| compound | conventional cell volume [Å³], measured |
|---|---|
| Ga4Bi2O9 (Pbam, 30 atoms per cell, 293 K, diffraction) | 368 |
| GaSe (ε (2H), P-6m2, 8 atoms per cell) | 194.7 |
| Ca3Si2O7 (P21/c, 48 atoms per cell, diffraction) | 641 |
| Ag2NiInF7 (Imma, 44 atoms per cell, powder) | 623.1 |
| TlCoF3 (cubic perovskite, Pm-3m, 5 atoms per cell) | 70.86 |
| LuOs3B2 (P6/mmm, 6 atoms per cell, polycrystal, powder XRD) | 78.99 |
| HfAlNi2 (Fm-3m, 16 atoms per cell) | 224.8 |
| PtAl (FeSi type (B20), P213, Z = 4) | 115.1 |
| Zr2TlC (P63/mmc, Z = 2, experimental value quoted in a DFT paper's table) | 144.5 |
| Sr(ZnAs)2 (P-3m1, 5 atoms per cell, powder X-ray diffraction) | 112.3 |
| AlPO4 (β-quartz type, P6222, 18 atoms per cell, 923 K) | 242 |
| K3Sb (Fm-3m, 16 atoms per cell, powder) | 612.6 |
| HgYb (CsCl type, Pm-3m, Z = 1, 298 K) | 52.1 |
| SrZn2As2O8 (P21/c, 52 atoms per cell, diffraction) | 774.2 |
| H5C5SNO (Pna21, 52 atoms per cell, 294 K, diffraction) | 587.4 |
| Ge3N4 (γ, spinel, Fd-3m, 56 atoms per cell) | 553.9 |
| Zn3S2O9 (P21/m, 28 atoms per cell, diffraction) | 344 |
| ZnP2 (tetragonal, P41212, 24 atoms per cell) | 481.8 |
| Mg3BeAl8O16 (P63mc, 56 atoms per cell, diffraction) | 513.5 |
| Na3WN3 (Cc, Z = 8, 293 K, diffraction) | 860.5 |
| Co2B (I4/mcm, Z = 4, diffraction) | 106.2 |
| Mg2Lu (MgZn2 type, P63/mmc, 12 atoms per cell) | 298.7 |
| PNF2 (Pnma, 48 atoms per cell, diffraction) | 738.8 |
| LiGa (Fd-3m, Z = 8) | 237.8 |